DFT results

monoclinic SrFe2O5 (P2/c, No. 13) by r2SCAN+U => V/N 11.8 Å³ per atom
rhombohedral Sc-Au-Zn-Ga compound Sc2Au4ZnGa (R-3m, No. 166) by r2SCAN => K_0 120 GPa
monoclinic C21H15ClO (Cc, No. 9) by r2SCAN+rVV10 => C 2p orbital occupancy per atom 2.8, occupied C 2p band centre relative to the VBM -4.67 eV, H 1s orbital occupancy per atom 0.7, occupied H 1s band centre relative to the VBM -5.73 eV, O 2p orbital occupancy per atom 4.6, occupied O 2p band centre relative to the VBM -2.95 eV
tetragonal scandium magnesium hafnium nitride (ScMgHf2N) (P4/mmm, No. 123) by r2SCAN => volume-normalized absorption cross section of a small nanosphere in water (400–700 nm) 15 μm²/μm³, volume-normalized absorption cross section of a small nanosphere in water (700–1350 nm) 5.1 μm²/μm³
tetragonal Sr-Au-In-Al compound SrAu2InAl (100) surface (P4/nmm, No. 129), SrAu2InAl termination above SrAu2InAl by r2SCAN => Sr surface-atom displacement along the outward normal, referenced to the slab center -0.08 angstrom, Au surface-atom displacement along the outward normal, referenced to the slab center -0.15 angstrom, In surface-atom displacement along the outward normal, referenced to the slab center 0.13 angstrom, Al surface-atom displacement along the outward normal, referenced to the slab center 0.13 angstrom
rhombohedral cesium manganese fluoride (Cs4MnF6) (R-3c, No. 167) by r2SCAN+U => formation energy relative to the convex hull 18 meV atom⁻¹, mass per unit volume 4.63 g/cm3
BaAg2GeS4 (I-42m) by r2SCAN => Ag 4d orbital occupancy per atom 9.8, occupied Ag 4d band centre relative to the VBM -3.80 eV, Ba 5p orbital occupancy per atom 6.0, occupied Ba 5p band centre relative to the VBM -13.23 eV, Ge 4s orbital occupancy per atom 1.2, occupied Ge 4s band centre relative to the VBM -11.06 eV
trigonal Sr-Ca-Bi compound SrCa2Bi2 (P-3m1, No. 164) by r2SCAN+rVV10 => effective mass of conduction electrons within the a–b plane 0.55 m_e, electron effective mass along the c axis 1.1 m_e
tetragonal Ni-Au compound Ni4Au3 (I4/mmm, No. 139) by r2SCAN => K_0 175 GPa
tetragonal Sc-Ag-Ga compound ScAgGa2 (P4/mmm, No. 123) by r2SCAN => Sc 3d partial density of states at the Fermi level per eV per Sc atom 0.88, Ag 4d partial density of states at the Fermi level per eV per Ag atom 0.11, Ga 4s partial density of states at the Fermi level per eV per Ga atom 0.041, Ga 4p partial density of states at the Fermi level per eV per Ga atom 0.32
rhombohedral lithium copper iron oxide (Li4Cu3FeO8) (R-3m, No. 166) by r2SCAN+U shifted to the HSE06 gap => long-wavelength refractive index 2.47, high-frequency dielectric constant 6.12, refractive index at 589 nm 2.83, birefringence in the long-wavelength limit 0.205, birefringence Δn at 589 nm 0.289, photon energy at which the direct absorption coefficient reaches 1 μm⁻¹ 2.42 eV
InGa7As8 (F-43m), electrons by r2SCAN + SOC (remark: The undoped crystal's own electrons and holes change the coefficient by 10 μV/K or more up to 10¹⁸ per cm³ at 900 K, and the second set's often at heavier doping and lower temperature too. Those values hang on the gap, and on giving electrons and holes the same relaxation time. r2SCAN usually makes a gap too narrow. HSE06 gives these bands a gap of 1.00 eV) => max. power factor/τ (Seebeck magnitude ≥ 100 μV/K, T = 600 K) 2.2 ×10¹⁰ W/(m K² s)
tetragonal Ca4Zn2N2BiSb (P4/mmm, No. 123), [001]–[110] shear strain: +4.5% by r2SCAN => ⟨d_NN⟩ 2.446 angstrom, min. Bi–1NN distance 3.181 angstrom, longest Bi bond length in the first coordination shell 3.557 angstrom
tetragonal Fe-Ag-Zn compound FeAgZn2 (P4/mmm, No. 123) by r2SCAN => d(log moment)/d(log volume) 0.68, bulk modulus B 116 GPa
triclinic rubidium tetraborate (P-1, No. 2) by G₀W₀@r2SCAN, before the exciton => calculated G₀W₀ quasiparticle gap (excitonic effects neglected) 7.94 eV
orthorhombic yttrium gold gallium oxide (Y4AuGaO) (Cmcm, No. 63) by r2SCAN => interband part of Im ε(ω) at a photon energy of 0.5 eV 12, interband part of Im ε(ω) at a photon energy of 0.75 eV 26, interband part of Im ε(ω) at a photon energy of 1 eV 33, interband part of Im ε(ω) at a photon energy of 1.25 eV 31, interband part of Im ε(ω) at a photon energy of 1.5 eV 27, interband part of Im ε(ω) at a photon energy of 2 eV 19
triclinic Cu2PS5 (P1, No. 1) by r2SCAN+rVV10 => net spin moment 0.00 μB per atom
tetragonal Mg4Na2Cs2SbAs3 (I4mm, No. 107), -1.2% equibiaxial strain in (001) by HSE06 => calculated E_g (direct) 1.530 eV
RbKNpF6 (P-31c) by r2SCAN => net spin moment 0.00 μB per atom
monoclinic hafnium titanium telluride (HfTi4Te8) (C2, No. 5) by r2SCAN+rVV10 => total spin magnetic moment with spin-orbit coupling 3.57 μB per formula unit
NaUO2Br2 (Amm2) by r2SCAN+U => ⟨q_Bader⟩(Na) 0.89 e, ⟨q_Bader⟩(U) 2.81 e, ⟨q_Bader⟩(O) -1.11 e, ⟨q_Bader⟩(Br) -0.74 e
tetragonal sodium gold bromide (Na6AuBr8) (I4/mmm, No. 139) by r2SCAN+rVV10 => electron effective mass m_n* (density of states) 16 m_e, effective density of states in the conduction band at 300 K 1.6e+21 cm^-3, separation between the lowest conduction band and the next one of the same spin 2.22 eV, hole effective mass 11 m_e, m_h* (DOS) 6.7 m_e, N_v at 300 K 4.3e+20 cm^-3
monoclinic scandium(III) sulfide (C2/m, No. 12), interstitial S by r2SCAN with HSE06 band edges => 0–0 transition energy for electron capture starting from charge state +1 1.63 eV, reorganisation energy λ for electron capture by a centre of charge +1 0.42 eV, average phonon energy for electron capture in charge state +1 31 meV, Huang–Rhys factor S (lower bound, electron capture, q = +1) 13.6, classical barrier for nonradiative electron capture in the +1 charge state 0.86 eV, peak emission energy E_em for electron capture at charge +1 (if radiative) 1.21 eV
InF3 (10-11) [R-3c]/ZnP2 (001) [P4_32_12] heterojunction, fit 2 by r2SCAN+rVV10 with HSE06 band edges => valence band offset of InF3 with respect to ZnP2 -4.66 eV, conduction band offset of InF3 with respect to ZnP2 -0.352 eV
hexagonal La-Pt-Cu compound LaPtCu (P6_3/mmc, No. 194) by r2SCAN => interband part of Im ε(ω) at a photon energy of 3 eV 14, interband part of Im ε(ω) at a photon energy of 5 eV 6.2
Rb2ZnBr4 (Pnma) by r2SCAN+rVV10 => principal component of the electric field gradient at the zinc site 0.76 ×10²¹ V/m², (V_xx − V_yy)/V_zz at the Zn site 0.84, magnitude of the Zn quadrupole coupling constant 2.25 MHz, highest Zn NQR frequency 0.612 MHz
tetragonal Ti-Cu compound Ti2Cu3 (I4/mmm, No. 139), +0.5% equibiaxial strain in (001) by r2SCAN (remark: doubtful) => V/N 13.7 Å³ per atom; vs experiment: unstrained Ti2Cu3 (I4/mmm): volume 13.77 Å³/atom (diffraction)
ilmenite nickel(II) titanate (R-3, No. 148), under 4 GPa pressure by HSE06 => V/N 9.9 Å³ per atom; vs experiment: NiTiO3 (R-3) at ambient pressure: volume 10.11 Å³/atom (diffraction)
rhombohedral calcium manganese selenide (CaMnSe2) (R-3m, No. 166), at a temperature of 300 K by r2SCAN => lattice thermal conductivity κ_L in the a direction 2.5 W m-1 K-1, κ_L along b 2.5 W m-1 K-1, lattice thermal conductivity κ_l in the c direction 3.1 W m-1 K-1
NbFeRuPt (Pmmm) by r2SCAN => saturation magnetisation μ_0M_s 0.54 T, spin polarization at the Fermi level -60 %
CsPuVCl6 (P312) by r2SCAN+U => minimum V–Cl interatomic distance 2.52 angstrom, minimum Pu–Cl interatomic distance 2.74 angstrom, minimum Cs–Cl interatomic distance 3.49 angstrom
monoclinic strontium hafnium telluride (SrHfTe3) (C2, No. 5) by r2SCAN+rVV10 => formation energy relative to the convex hull 96 meV atom⁻¹, cohesive energy per atom 4.54 eV per atom, mass per unit volume 5.96 g/cm3, ΔH_f (incl. SOC) -1.302 eV per atom